| Formula | Space group | experiment | Theory | Harmonic heat capacity at 298 K by r2SCAN [J/(mol K)] |
|---|---|---|---|---|
| Mg<sub>2</sub>Pd<sub>2</sub>H | Cmce, #64 | - | r2SCAN, harmonic, at constant volume | 102.5 |
| YMgCu<sub>4</sub> | F-43m, #216 | - | r2SCAN, harmonic, at constant volume | 141.6 |
| Cd3I2 | C2/m | - | r2SCAN+D4, harmonic, at constant volume | 123.0 |
| TaZn<sub>3</sub> | Pm-3m, #221 | - | r2SCAN, harmonic, at constant volume | 94.8 |
| rhombohedral LAO (LaAlO3) | - | heat capacity = 185.29 J/(mol K) for La2Al2O6 (298 K) | r2SCAN, harmonic, at constant volume | 93.5 |
| LiMnHfSe<sub>4</sub> | Imma, #74 | - | r2SCAN, harmonic, at constant volume | 163.8 |
| Li<sub>2</sub>Zr<sub>3</sub>N<sub>4</sub> | R-3m, #166 | - | r2SCAN, harmonic, at constant volume | 169.2 |
| MgCd<sub>3</sub>Te<sub>4</sub> | P-43m, #215 | - | r2SCAN+rVV10, harmonic, at constant volume | 192.8 |
| magnesium orthosilicate (Mg<sub>2</sub>SiO<sub>4</sub>) | P1, #1 | Mg2SiO4 (olivine, Pnma): heat capacity = 118.6 J/(mol K) (single crystal, 298 K, adiabatic calorimetry) | r2SCAN, harmonic, at constant volume | 117.6 |
| LaNiZn | C2/m, #12 | - | r2SCAN, harmonic, at constant volume | 72.6 |
| TiTaPd<sub>6</sub> | P6<sub>3</sub>/mmc, #194 | - | r2SCAN, harmonic, at constant volume | 190.4 |
| Ag<sub>2</sub>InAlTe<sub>4</sub> | I-4, #82 | - | r2SCAN+rVV10, harmonic, at constant volume | 191.2 |
| Fe<sub>2</sub>Co<sub>3</sub>Ga | P-3m1, #164 | - | r2SCAN, harmonic, at constant volume | 135.0 |
| Mn<sub>2</sub>CoB<sub>2</sub> | Cmmm, #65 | - | r2SCAN, harmonic, at constant volume | 93.0 |
| K<sub>2</sub>ThCl<sub>6</sub> | P-62m, #189 | - | r2SCAN+rVV10, harmonic, at constant volume | 214.2 |
| TiGeO<sub>4</sub> | Cmmm, #65 | - | r2SCAN, harmonic, at constant volume | 106.2 |